Computed values

Experimentally, unstrained BaF2 (fluorite, Fm-3m) has a smallest direct gap of 11.0 eV (single crystal, Γ15-Γ1 interband transition, above exciton peak, reflection spectra). We ran GLLB-SC on cubic BaF2 (space group Fm-3m) (-2.4% uniaxial strain along [001]) and found that its calculated smallest direct gap is 12.75 eV.
We ran GGA-PBEsol on Ba₃O₉Ti₂Zr (space group Pmm2, no. 25) (ε_[001] = -1%, uniaxial) and found that its calculated smallest direct gap is 2.451 eV.
Experimentally, LiAsSe2 (Cc) has a band gap of 1.06 eV (powder). When LiAsSe2 (space group Cc) is calculated with DD-RSH-CAM with spin-orbit coupling, the calculated band gap is 1.1 eV.
In experiments on CuCl (F-43m), the formation enthalpy is -137 kJ/mol, or -0.71 eV/atom (298 K). When CuCl (space group P-43m) is calculated with r2SCAN meta-GGA, the formation energy is -0.5 eV/atom.
We ran r2SCAN meta-GGA on AsCsO₃ (space group Cmc2₁, no. 36) and found that its net magnetic moment is 0.0 μB/atom.
When BaPTe₃ (space group P2₁/c, no. 14) is calculated with r2SCAN+rVV10 (remark: without LO-TO splitting), the highest zone-center phonon frequency is 400 cm-1.
We ran PBEsol, Reuss's bound at 300 K on MgTi3N4 (space group R-3m) and found that its Reuss bulk modulus at 300 K by PBEsol is 239 GPa.
Experiment gives ZnO (zinc blende, F-43m) at ambient pressure a band gap of 3.27 eV. We ran r2SCAN meta-GGA on ZnO (space group F-43m) (at 9 GPa) and found that its calculated smallest direct gap is 1.196 eV.
When alpha-P₂Zn₃ (space group P4₂/nmc, no. 137) (ε_[100] = +0.8%, uniaxial) is calculated with GGA-PBE (remark: doubtful: the gap is so narrow that the bands may be inverted), the mean electron effective mass is 0.14 m_e.
When MgPtI6 (space group P-31m) is calculated with r2SCAN+rVV10, the calculated least direct gap is 1.21 eV.
We ran r2SCAN on CuGaSe2, doped with 10^19.5 cm⁻³ Be, grown at 950 °C with anion share 0.7 and copper share 1 and found that its log10 of the holes per cm³ is 20.91, its log10 of the compensating charge per cm³ is 17.76 and its supersaturation is -0.449 eV.
We ran DFT-LDA on CdGeN₂ (space group R3̄m, no. 166) (remark: doubtful) and found that its mean electronic relative permittivity is 9.874 and its long-wavelength refractive index (mean over directions) is 3.142.
When S₃Sr (space group Pc, no. 7) is calculated with PET-OMAD, the rise of pressure for each kelvin at fixed volume and 300 K by a learned potential is 1.76 MPa/K.
We ran r2SCAN meta-GGA on K₅Se₃ (space group I4/m, no. 87) and found that its volume is 32 Å³/atom.
When Mo₂TaW (space group Fm3̄m, no. 225) is calculated with EAM (force field), the longitudinal speed of sound in a polycrystal is 5.327 km/s, the transverse speed of sound in a polycrystal is 2.809 km/s and the elastic Debye temperature is 369.0 K.
We ran SevenNet-l3i5 (machine-learned potential) on Sb2Ga2P3Cl3 (space group Pmm2) and found that its lowest optical phonon at the zone centre (negative if imaginary) is -139.2 cm⁻¹.
We ran MACE-MPA-0 (machine-learned potential) on β-AlLi ((111) biaxial strain, ε = +2%) and found that its lowest optical phonon at the zone centre (negative if imaginary) is 232.9 cm⁻¹.
When TiRuAl (space group I4mm) is calculated with r2SCAN meta-GGA, the lowest optical phonon at the zone centre (negative if imaginary) is 223.3 cm⁻¹.
In the lab, SiC (F-43m) shows a smallest direct gap of 6.0 eV (3C, 298 K). When 3C-SiC (space group F-43m) is calculated with MS2, the calculated smallest direct gap is 4.868 eV.
We ran PET-OMat-S (machine-learned potential) on Ga₂V (space group P6/mmm, no. 191) and found that its lowest optical phonon at the zone centre (negative if imaginary) is 72.54 cm⁻¹.
When Mn3FeSb4 (space group P-3m1) (double counting: fixed, kelvin: 600) is calculated with PBEsol+DMFT at 600 K with a fixed double counting, the magnetic ions' share of the states at the poorer edge of the gap by DMFT, taken as 0 if there is no gap or a wide band sets it is 0.0 %.
We ran r2SCAN meta-GGA on AgMg₉Si₅ (space group I4̄, no. 82) and found that its logarithmic mean energy of the phonons that couple in r2SCAN is 22.8 meV and its product of λ and the phonons' mean square energy in r2SCAN is 154 meV².
We ran PET-OMat-S (machine-learned potential) on AlB2-type B₂Zr ((112̄0) biaxial strain, ε = -0.8%) and found that its lowest optical phonon at the zone centre (negative if imaginary) is 455.1 cm⁻¹.
We ran PET-OMAD-S (machine-learned potential) on a neutral vacancy on the sulfur sublattice (VS) (site 1 of 2) in S₂Se₃TeZn₆ (space group P3m1, no. 156) (36-atom cell, chemical potentials of the pure elements) and found that its formation energy is 3.7 eV.
We ran GGA-PBE on fluorite-type Al₂Pt (space group Fm3̄m, no. 225) (remark: without LO-TO splitting) and found that its highest zone-center phonon frequency is 287 cm-1.
We ran r2SCAN+D4 on AgYOS (space group P4/nmm) and found that its formation energy is -2.2 eV/atom.
We ran PBE+D3(BJ) on a nanosheet of SSeTi (space group P3m1, no. 156) (layer count 2) and found that its cleavage energy is 0.6 J/m2.
When a nanosheet of α-O₂Pt (space group P3̄m1, no. 164) (layer count 3) is calculated with r2SCAN+D3(BJ), the mean distance to the nearest neighbour is 2.034 Å, the height between the outermost atoms is 10.11 Å and the mean spacing of the layers is 4.116 Å.
When Er₂LiNaTe₄ (space group R3̄m, no. 166) is calculated with r2SCAN meta-GGA, the density is 6.10 g/cm³ and the energy above competing phases is 1 meV/atom.
When CoNi3Si8 (space group Pm-3m) is calculated with PET-OMAD-S (machine-learned potential), the transverse speed of sound in a polycrystal is 3.764 km/s and the elastic Debye temperature is 535.6 K.
We ran PBE+D3(BJ) on a nanosheet of SeSnTe (space group P3m1, no. 156) (layer count 2) and found that its cleavage energy is 0.5 J/m2.
When NiO₆W₂ (space group P4₂/mnm, no. 136) is calculated with r2SCAN meta-GGA, the density is 9.03 g/cm³ and the cohesive energy is 6.20 eV/atom.